First-principles data

Tc$_{3}$ReSc$_{2}$(10-13) surface (space group P6$_{3}$/mmc) by r²SCAN -> surface formation energy 2.48 J/m²
cubic double perovskite barium yttrium ruthenate by r²SCAN -> bulk modulus 149 GPa
CrPaP$_{2}$O$_{8}$ (space group C2/m) by HSE06 -> computed E$_{g}$^dir 3.15 eV
chalcopyrite CuBSe$_{2}$ (space group I-42d), F$_{\mathrm{Se}}$ defect, at the allowed chemical potentials that minimize its formation energy by r2SCAN with HSE06 band edges -> formation energy at the VBM for charge state +1 1.26 eV, formation energy at the VBM for charge state 0 2.49 eV, formation energy at the VBM for charge state -1 3.33 eV, formation energy at the VBM for charge state -2 5.44 eV, formation energy at the VBM for charge state -3 8.19 eV
Zr$_{2}$HfN$_{3}$ (space group P2$_{1}$/m) by HSE06 -> atomic volume 11.8 Å^3/atom
SnNiCuO$_{4}$ (space group Imma) by r2SCAN+U -> electric field gradient V$_{zz}$ at Cu -23.3 ×10²¹ V/m², asymmetry parameter of the electric field gradient at Cu 0.49, size of the Cu NMR quadrupolar coupling C$_{Q}$ 124 MHz, maximum copper nuclear quadrupole resonance (NQR) frequency 64.4 MHz, electric field gradient V$_{zz}$ at Ni 2.31 ×10²¹ V/m², asymmetry parameter of the electric field gradient at Ni 0.14
Ga$_{4}$Ba(101) surface (space group I4/mmm), half a plane of Ba termination above Ga by r²SCAN -> tensile surface stress τ averaged over in-plane directions 1.2 N/m
tetragonal platinum(II) sulfide by HSE06 -> computed VBM–CBM gap 1.70 eV [experimental value: optical gap 0.8 eV (298 K)]
Zr$_{3}$In on AlGaN$_{2}$ (0001) by r²SCAN -> specific interfacial energy -1.03 J/m²
hcp Ni (space group P63/mmc) by CHGNet 0.3.0 (machine-learned potential) -> atomic volume 10.7 Å^3/atom [experimental value: Ni (Fm-3m): volume 10.94 Å³/atom (293 K, diffraction)]
AlSc$_{2}$K$_{3}$Se$_{6}$ (space group C2/m) by r2SCAN+rVV10 shifted to the HSE06 gap -> n(589 nm, E ⊥ ab) 2.41, refractive index along the b axis at 589 nm 2.71, refractive index n$_{a}$ at 589 nm 2.71
CdC2H3PO3·H2O (space group Pmn21) by r2SCAN+rVV10 -> ΔE$_{f}$ -1.00 eV/atom
Ni$_{3}$Y$_{2}$Ge$_{2}$ (space group C2/m) by r²SCAN -> resistivity × MFP, worst axis 36.3 ×10⁻¹⁶ Ω m²
C15 CaAl2 (space group Fd-3m) by r2SCAN+D3 -> lattice parameter a 7.932 angstrom [experimental value: a = 8.02 Å (C15 Laves)]
WMoNiRu (space group Pmmm) by r²SCAN -> number of electrons in occupied 5d states per W atom 4.9, centroid of the occupied W 5d PDOS (E$_{F}$ = 0) -3.07 eV, number of electrons in occupied 4d states per Mo atom 5.3, centroid of the occupied Mo 4d PDOS (E$_{F}$ = 0) -2.99 eV, number of electrons in occupied 3d states per Ni atom 8.7, centroid of the occupied Ni 3d PDOS (E$_{F}$ = 0) -2.23 eV
Cr$_{2}$MgGe$_{4}$O$_{12}$ (space group C2) by r2SCAN+U and HSE06 -> position of the strongest infrared absorption band 699 1/cm, I$_{IR}$ of the strongest band 1759 km/mol, total IR intensity 13408 km/mol, wavenumber of the highest-lying longitudinal polar phonon 957 1/cm